First-principles data

Formula	Symmetry	Case	experimental value	Theory	Remark	Result
Ac<sub>4</sub>AuS<sub>7</sub>	C2/m	-	-	r²SCAN+rVV10	-	energy above hull 62 meV/atom; cohesive energy 5.50 eV/atom; states at Fermi level 0.03 per eV per atom; unenhanced Sommerfeld coefficient 1.0 mJ/(mol K²); density 6.80 g/cm³; formation energy with spin-orbit coupling -2.101 eV/atom
Ba<sub>3</sub>ZrSn<sub>2</sub>O<sub>9</sub>	P-3m1	-	-	r2SCAN	-	isochoric heat capacity (50 K) 63 J/(mol K); isochoric heat capacity (100 K) 156 J/(mol K); isochoric heat capacity (200 K) 261 J/(mol K); isochoric heat capacity (298 K) 308 J/(mol K); isochoric heat capacity (600 K) 354 J/(mol K); isochoric heat capacity (1000 K) 366 J/(mol K)
TaRuSi	P2<sub>1</sub>/m	-	TaRuSi (Ima2): Sommerfeld coefficient 7.86 mJ/(mol K²) (at low temperatures, from the heat capacity, on a polycrystal)	PBEsol+DMFT	-	electronic heat capacity coefficient γ 4.602 mJ/(mol K²)
Ni<sub>2</sub>PtAl<sub>3</sub>	P-3m1	-	-	r2SCAN	-	energy above hull 33 meV/atom; cohesive energy 5.08 eV/atom; states at Fermi level 0.38 per eV per atom; unenhanced Sommerfeld coefficient 5.34 mJ/(mol K²); density 8.57 g/cm³; formation energy with spin-orbit coupling -0.779 eV/atom
a-Zr<sub>0.53</sub>Sr<sub>0.47</sub>O<sub>1.17</sub>N<sub>0.24</sub>	-	-	-	r²SCAN+rVV10	a learned potential made the glass	vibrational entropy at 300 K 2.77 k_B per atom; zero-point energy 58.7 meV/atom
Ni<sub>6</sub>Ge<sub>2</sub>B	P-62m	-	-	r2SCAN	-	energy above hull 0.0 meV/atom; cohesive energy 4.93 eV/atom; states at Fermi level 0.48 per eV per atom; unenhanced Sommerfeld coefficient 10.17 mJ/(mol K²); density 8.82 g/cm³
SrMn3Ge2	P63/mmc	-	-	r2SCAN	-	energy above hull 58 meV/atom; cohesive energy 3.58 eV/atom; states at Fermi level 0.34 per eV per atom; unenhanced Sommerfeld coefficient 4.80 mJ/(mol K²); density 5.50 g/cm³
TaRhCoZn	F-43m	-	-	PBEsol+DMFT	-	electronic heat capacity coefficient γ 13.164 mJ/(mol K²)
Hf3Zr6N	Cmc21	-	-	r2SCAN	-	energy above hull 24 meV/atom; cohesive energy 6.21 eV/atom; states at Fermi level 0.67 per eV per atom; unenhanced Sommerfeld coefficient 15.8 mJ/(mol K²); density 8.60 g/cm³; formation energy with spin-orbit coupling -0.414 eV/atom
Zr<sub>2</sub>MoAg	P4/mmm	-	-	PBEsol+DMFT	-	electronic heat capacity coefficient γ 8.824 mJ/(mol K²)
GaSn<sub>3</sub>	Cmcm	-	-	r2SCAN	-	energy above hull 203 meV/atom; cohesive energy 2.95 eV/atom; states at Fermi level 0.41 per eV per atom; unenhanced Sommerfeld coefficient 3.88 mJ/(mol K²); density 6.67 g/cm³; formation energy with spin-orbit coupling 0.207 eV/atom
ZrCo<sub>4</sub>Ga<sub>3</sub>	R-3m	-	-	r2SCAN	-	energy above hull 48 meV/atom; cohesive energy 4.41 eV/atom; states at Fermi level 0.27 per eV per atom; unenhanced Sommerfeld coefficient 5.20 mJ/(mol K²); density 8.67 g/cm³
ZrPtSi	Pnma	-	-	r2SCAN	-	isochoric heat capacity (50 K) 17.7 J/(mol K); isochoric heat capacity (100 K) 40.2 J/(mol K); isochoric heat capacity (200 K) 60.9 J/(mol K); isochoric heat capacity (298 K) 67.8 J/(mol K); isochoric heat capacity (600 K) 72.9 J/(mol K); isochoric heat capacity (1000 K) 74.1 J/(mol K)
Co2PdPt5	I4/mmm	+1.2% uniaxial strain along [001]	-	PBEsol+DMFT	-	electronic heat capacity coefficient γ 195.36 mJ/(mol K²)
SrNi<sub>2</sub>Si<sub>2</sub>N	I4/mmm	-	-	PBEsol+DMFT	-	electronic heat capacity coefficient γ 5.922 mJ/(mol K²)
HfNbSnS<sub>6</sub>	P312	two-dimensional crystal, 1 layer thick	-	PBEsol+DMFT	-	electronic heat capacity coefficient γ 5.121 mJ/(mol K²)